## RbAgH₂Br₄ [I222, no. 23]
HSE06 results
lattice constant a: 6.301 Å
lattice constant b: 8.325 Å
lattice constant c: 9.011 Å
density: 3.618 g/cm³
mean distance to the nearest neighbour: 2.067 Å
shortest distance between two atoms: 1.704 Å

## Sr₄CaZn [P4/mmm, no. 123]
r2SCAN results
lattice constant a: 4.039 Å
lattice constant c: 16.39 Å
density: 2.832 g/cm³
mean distance to the nearest neighbour: 3.719 Å
mean distance from Sr to its 5 nearest neighbours: 3.758 Å

## delta′-NbN, substitutional Se impurity at the N site (SeN), 1 out of 18
r2SCAN results
lattice constant a: 3.004 Å
lattice constant c: 5.663 Å
mean distance from the doped site to its 6 nearest neighbours: 2.411 Å
change in volume per atom: 3.836 %

## Mn₂FeCo₄Ni₅ [Pmm2, no. 25]
PBEsol results
lattice constant a: 3.487 Å
lattice constant b: 3.512 Å
lattice constant c: 10.33 Å
density: 9.118 g/cm³
mean distance to the nearest neighbour: 2.439 Å
shortest distance from Ni to its first shell of neighbours: 2.434 Å

## MgY3N [Pm-3m]
PBEsol results
lattice constant a: 4.823 Å
density: 4.515 g/cm³
mean distance to the nearest neighbour: 2.611 Å

## CePdP [P6₃/mmc, no. 194]
PBEsol results
lattice constant a: 4.148 Å
lattice constant c: 7.756 Å
density: 7.974 g/cm³
mean distance to the nearest neighbour: 2.624 Å
shortest distance between two atoms: 2.395 Å
experiment: a = 4.251, c = 7.81 Å

## GdPd [Cmcm, no. 63]
rVV10 results
lattice constant a: 3.802 Å
lattice constant b: 10.812 Å
lattice constant c: 4.581 Å
experiment: a = 3.736, b = 10.55, c = 4.548 Å (diffraction, on the paper's own axes)

## ZrTiZnGa [I4̄m2, no. 119], -1.2% isotropic strain within the (001) plane
r2SCAN results
lattice constant a: 4.128 Å
lattice constant c: 7.867 Å
density: 6.791 g/cm³
mean distance to the nearest neighbour: 2.851 Å
shortest distance from Ga to its first shell of neighbours: 2.851 Å
longest distance from Ga to its first shell of neighbours: 2.919 Å